{"formula": "B2 RuAl", "sg": "Pm-3m", "case": "-1% biaxial strain in the (001) plane", "xc": "DFT (PBE)", "mean atomic volume [Å^3/atom]": 13.4, "experimental value": "unstrained RuAl (Pm-3m): volume 13.39 Å³/atom (diffraction)"}
{"formula": "As₂TeSe₂", "sg": "Cm, No. 8", "xc": "DFT (r2SCAN)", "mean atomic volume [Å^3/atom]": 33.1}
{"formula": "Lu₂Sn₃Ge", "sg": "P2₁/m, No. 11", "xc": "DFT (r2SCAN)", "D_calc [g/cc]": 9.10, "energy above the lowest-energy combination of other phases [meV/atom]": 16, "cohesive energy (E_coh) [eV/atom]": 4.25, "total DOS at the Fermi energy [per eV per atom]": 0.38}
{"formula": "Cr2OSe2", "sg": "I4/mmm", "xc": "r2SCAN+rVV10", "magnetic moment per atom [Bohr magnetons per atom]": 0.00}
{"formula": "Ag₃VSe₄", "sg": "I4̄3m, No. 217", "xc": "DFT (PBEsol)", "mean atomic volume [Å^3/atom]": 19.7}
{"formula": "hcp strontium", "sg": "P6₃/mmc, No. 194", "xc": "DFT (PBEsol)", "mean atomic volume [Å^3/atom]": 52.4, "experimental value": "Sr (Fm-3m): volume 56.32 Å³/atom (diffraction)"}
{"formula": "RbTi2F7", "sg": "P4/mmm", "xc": "r2SCAN+U", "magnetic moment per atom [Bohr magnetons per atom]": 0.00}
{"formula": "LiSrBi2Br", "sg": "P4/nmm", "xc": "r2SCAN+rVV10", "mean atomic volume [Å^3/atom]": 28.8}
{"formula": "Pt₂CuAl", "sg": "I4̄m2, No. 119", "xc": "SevenNet-l3i5 (machine-learned potential)", "lowest Γ-point phonon frequency excluding acoustic modes (imaginary reported as negative) [cm-1]": 76.04}
{"formula": "TlAgCdSe₂", "sg": "P6₃mc, No. 186", "xc": "r2SCAN+rVV10", "formation enthalpy [eV/atom]": -0.43}
{"formula": "silver indium telluride chalcopyrite", "xc": "DFT (PBEsol)", "polycrystalline shear modulus in the Voigt-Reuss-Hill approximation [GPa]": 14.48, "VRH Young's modulus [GPa]": 39.19, "C11 [GPa]": 56.17, "C12 [GPa]": 38.65, "C13 [GPa]": 38.64, "C33 [GPa]": 56.06}
{"formula": "TaP", "sg": "P-6m2", "case": "(11-20) surface, 9.9 Å film", "xc": "DFT (PBEsol)", "average nearest-neighbour interatomic distance [Å]": 2.485, "extent of the slab's atomic coordinates along the surface normal [Å]": 8.329, "shortest interatomic distance [Å]": 2.449}
{"formula": "TlCuO₂", "sg": "Cmcm, No. 63", "xc": "DFT (r2SCAN)", "bulk modulus B_0 [GPa]": 34}
{"formula": "zincblende aluminum phosphide", "sg": "F4̄3m, No. 216", "case": "Zn on the Al site (Zn_{Al}), on 1 of 27 sublattice sites", "xc": "PBE0", "calculated maximum gap around the Fermi energy [eV]": 2.003, "calculated energy gap between occupied and unoccupied states [eV]": 0.763, "largest local magnetic moment (spin contribution) [μB]": 0.059, "experimental value": "undoped AlP (F-43m): band gap 2.45 eV (300 K, indirect)"}
{"formula": "CsNa2Zn3As3", "sg": "P63/mcm", "xc": "DFT (r2SCAN)", "D_calc [g/cc]": 4.27, "energy above the lowest-energy combination of other phases [meV/atom]": 73, "cohesive energy (E_coh) [eV/atom]": 2.24}
{"formula": "NiMnAc₂O₆", "sg": "Fm3̄m, No. 225", "case": "transition: Curie", "xc": "r2SCAN+U fit to orders", "Weiss constant from a fit to ordered spin states [K]": 461, "width of the magnon spectrum from mapping the energies of magnetic orders onto a spin model [meV]": 265, "D_sw (energy-mapping method) [meV Å²]": 184}